CaHfB2O6 (No. 148); DFT-r2SCAN; ε_s 11
antifluorite Li2Se (Fm-3m); DFT-r2SCAN; ε_s 8
anti-Ruddlesden-Popper Sr4P2O (I4/mmm); r²SCAN and r²SCAN+rVV10; ε_s 32
perovskite praseodymium scandate; DFT-r2SCAN; ε_s 24 [experiment: PrScO3 (Pnma): static permittivity 29 (film, along b, microwave microscopy)]
Ir2Se3 (iridium(III) selenide) (No. 167); DFT-r2SCAN; ε_s 21
ZnCdGe2P4 (No. 82); DFT-r2SCAN; ε_s 13
TiNaRb2F6 (No. 71); r²SCAN+U and HSE06; ε_s 7
AgB2O4 (No. 122); r²SCAN and HSE06; ε_s 7
Cs4TlBr5 (I4), -0.5% biaxial strain in the (001) plane; DFT-PBEsol; ε_s 8
Rb4SiCN4 (No. 12), cell parameters taken from K4SiCN4; DFT-PBEsol; ε_s 7
Mg2InWO6 (P1); r²SCAN+U and HSE06; ε_s 15
C4H14Cl2NO8Sm (No. 4); r²SCAN and r²SCAN+rVV10; ε_s 6
TiFeLaCaO6 (No. 7); r²SCAN+U and HSE06; ε_s 44
β-TiBr3 (P63/mcm); r²SCAN+U+rVV10 and HSE06; ε_s 6
Cu3PS4 (copper thiophosphate) (No. 121); DFT-r2SCAN; ε_s 11
LuRbS2 (No. 166); r²SCAN and r²SCAN+rVV10; ε_s 11
LaSe2F (No. 2); DFT-r2SCAN; ε_s 12
Rb6OTe2 (Fm-3m); DFT-r2SCAN; ε_s 9
cubic pyrochlore calcium pyrotantalate, at 2.5 GPa; DFT-PBEsol; ε_s 56 [experiment: Ca2Ta2O7 (monoclinic weberite polytype) at ambient pressure: static permittivity 22.6 (ceramic, microwave frequency, corrected for porosity)]
Sc2LaCs3S6 (No. 8); DFT-PBEsol; ε_s 15
LiBSiS4 (No. 82); DFT-PBEsol; ε_s 8
CPN3 (No. 24); DFT-HSE06; ε_s 5
BaCuSF (barium copper sulfur fluoride) (No. 129); DFT-r2SCAN; ε_s 13
Mn(PO4)F (P-1); r²SCAN+U and HSE06; ε_s 11